| Formula | Space group | Case | Method | Remark | Result | experiment |
|---|---|---|---|---|---|---|
| La3Mn4Sn4 | #71 | - | r2SCAN | - | 5d orbital population per La atom (occupied states) 2.3; centroid of the occupied La 5d PDOS (EF = 0) -2.22 eV; 4f orbital population per La atom (occupied states) 0.2; centroid of the occupied La 4f PDOS (EF = 0) -1.54 eV; 3d orbital population per Mn atom (occupied states) 5.5; centroid of the occupied Mn 3d PDOS (EF = 0) -3.40 eV | - |
| Nb6VPt | #200 | - | r2SCAN | - | dNN(Nb–Nb) 2.57 Å; shortest Nb–V bond length 2.89 Å; shortest Nb–Pt bond length 2.90 Å | - |
| Sr2TiMoO6 | #14 | - | r2SCAN+U | - | E_form -3.04 eV per atom | - |
| LiTlPuCl6 | #163 | - | r2SCAN+rVV10 | - | electron band mass 22.00 m₀ | - |
| Cs2Cu2Br5 | C2/m | - | r2SCAN+rVV10 | - | magnetization M 0.00 μ_B/atom | - |
| KLaAg6Sc3SbO12 | #149 | start: r²SCAN | GW (G0W0@r2SCAN) | - | computed electronic band gap 2.90 eV | - |
| RhPtCu2 | R-3m | - | r2SCAN | - | Rh-projected spin moment magnitude from a calculation with spin-orbit coupling 0.40 μ_B; total spin magnetization with SOC 0.52 μB per formula unit | - |
| BaAg2S2 | #164 | - | r2SCAN | - | E_hull 26 meV/atom; cohesive energy 3.79 eV per atom; ρ 5.75 g/cm3 | - |
| P-3m1 PtSe2(0001) on I-42d CuGaS2(101) | - | - | r2SCAN+rVV10 with HSE06 band edges | this method failed a lab check: a barrier's change between two metals on one substrate | n-type barrier height 1.38 eV; p-type barrier height 0.807 eV | - |
| post-perovskite CaIrO3 | - | - | r2SCAN | - | incompressibility 180 GPa | bulk modulus = 181 GPa (single crystal, single-crystal compression to 8 GPa) |
| MgAu5Ag2 | #139 | - | PET-MAD-S 1.6 (machine-learned potential) | - | C44 33.33 GPa; Voigt-Reuss-Hill Poisson ratio ν_VRH 0.390; longitudinal sound velocity vl (polycrystalline) 3.078 km s⁻¹; polycrystalline transverse sound velocity 1.308 km s⁻¹; elastic-constant Debye temperature TD 169.3 K | - |
| Ga4In3P5As2 | #160 | (0001) plane strained biaxially by +3%, remaining dimensions unchanged | PET-MAD-S 1.6 (machine-learned potential) | - | E(ε) − E(0) 19.93 meV/atom; ⟨σ∥⟩ (tension positive) 4.294 GPa | - |